Computed values

DFT (LDA) run on B2 ruthenium monoaluminide (remark: without LO-TO splitting) finished: maximum zone-center phonon frequency (no LO-TO splitting) = 327 1/cm
r2SCAN+rVV10 run on CsK2Au3Sb2 [R-3m] (remark: without LO-TO splitting) finished: maximum zone-center phonon frequency (no LO-TO splitting) = 191 1/cm
vdW-DF-C09 run on hexagonal close-packed metallic silver (remark: without LO-TO splitting) finished: maximum zone-center phonon frequency (no LO-TO splitting) = 197 1/cm
GFN1-xTB (tight binding) run on TiSi3C4 [P-4m2] (remark: without LO-TO splitting) finished: maximum zone-center phonon frequency (no LO-TO splitting) = 767 1/cm
PET-OMAD-S (machine-learned potential) run on MgPbSnSe3 [P3m1, trigonal] (remark: without LO-TO splitting) finished: maximum zone-center phonon frequency (no LO-TO splitting) = 227 1/cm
DFT-PBEsol run on CaIrSi3 [I4mm, tetragonal] (remark: without LO-TO splitting) finished: maximum zone-center phonon frequency (no LO-TO splitting) = 391 1/cm
DFT-PBEsol run on rhombohedral Al4C3 [R-3m], -0.5% biaxial strain in the (0001) plane (remark: without LO-TO splitting) finished: maximum zone-center phonon frequency (no LO-TO splitting) = 859 1/cm [measured: Al4C3 (R-3m): highest zone-centre phonon 864 cm⁻¹ (the highest of six Raman-active modes, at room temperature, by Raman spectroscopy, on a powder)]
MACE-MPA-0 (machine-learned potential) run on TaMo3N4 [P-6m2, hexagonal] (remark: without LO-TO splitting) finished: maximum zone-center phonon frequency (no LO-TO splitting) = 595 1/cm